scandium copper silicide (ScCuSi) (space group P-62m) was studied in DFT (r2SCAN), where its magnetization M equals 0.00 Bohr magnetons per atom.

Within DFT (PBEsol), hexagonal magnesium diboride is found to have a D(E) averaged from about 0.4 eV below to about 0.4 eV above EF of 0.233 states/eV per atom, a GH of 121.5 GPa, a VRH-averaged elastic modulus E of 287.9 GPa, an elastic tensor component C11 of 443.4 GPa, an elastic tensor component C12 of 47.14 GPa and an elastic tensor component C13 of 45.10 GPa. As measured, MgB2 (P6/mmm) has a shear modulus of 115.6 GPa (polycrystal, 295 K, resonant ultrasound spectroscopy) and a Young's modulus of 272.5 GPa (ceramic, resonant ultrasound spectroscopy).

Within DFT (r2SCAN), PdPtSe2 (space group Pmmm) is found to have a magnetization M of 0.00 Bohr magnetons per atom.

GeSi2N4 (space group Pm) was studied in MACE-MPA-0+D3(BJ) (machine-learned potential), where its atomic volume equals 11.0 A^3/atom.

Within rev-vdW-DF2, ordered W0.5Mo0.5STe (space group P3m1) is found to have a lattice constant a of 3.348 Å, a unit-cell parameter c of 13.27 Å, a ρ of 7.719 g/cm3 and a mean nearest-neighbour distance of 2.531 Å.

Within DFT (PBEsol), Zr6RuSb2 (space group P-62m) is found to have an e-ph-limited resistivity at 300 K, minimised over current direction of 55.61 micro-ohm cm, a ratio of the largest to the smallest principal resistivity of 2.86, an electron-phonon resistivity at 77 K in the Ziman approximation of 17.77 micro-ohm cm, a phonon-limited TCR at 300 K of 0.35 % per K, a τ_Drude(300 K) of 5.3 fs and a plasma frequency (PBEsol) of 3.07 eV.

Sr4In2N (space group Cmmm) was studied in DFT (r2SCAN), where its E_form equals -0.64 eV per atom.

Within DFT (r2SCAN), ThPtSn (space group F-43m) is found to have a ρ of 11.54 g/cm3, an E_compound − E_competing phases of -109 meV/atom and a cohesive energy of the solid of 6.11 eV per atom.

rubidium copper sulfide (RbCu5S3) (space group Pmma) was studied in DFT (r2SCAN), where its atomic volume equals 18.0 A^3/atom.

lead manganese vanadium oxide (Pb2MnVO6) (space group Cm) was studied in r²SCAN+U+rVV10, where its ρ equals 8.35 g/cm3 and its E_compound − E_competing phases equals 83 meV/atom.

LuHS2 (space group Cmc21) was studied in r²SCAN+rVV10, where its ρ equals 4.59 g/cm3, its E_compound − E_competing phases equals 27 meV/atom and its cohesive energy of the solid equals 4.75 eV per atom.

Within DFT (PBEsol), SrMgPd intermetallic (space group P-62m) is found to have a bulk resistivity at room temperature of 12.8 micro-ohm cm.

LiFeF4 (space group P2/c) was studied in DFT (r2SCAN), where its E_form equals -2.78 eV per atom.

Within r²SCAN+D4, SbPO2F4 (space group P-1) is found to have an atomic volume of 15.2 A^3/atom.

Within DFT (PBEsol), Al2InN2Sb (space group I-4m2) is found to have a ρ of 5.195 g/cm3, a mean nearest-neighbour distance of 2.095 Å, a lattice constant a of 3.441 Å, a unit-cell parameter c of 17.20 Å and an average distance from the N site to its 4 nearest neighbors of 2.057 Å.

Pt2Ni2Ga3Al3 (space group Pm) was studied in SevenNet-l3i5 (machine-learned potential) (remark: without LO-TO splitting), where its highest Γ-point phonon frequency equals 325 1/cm.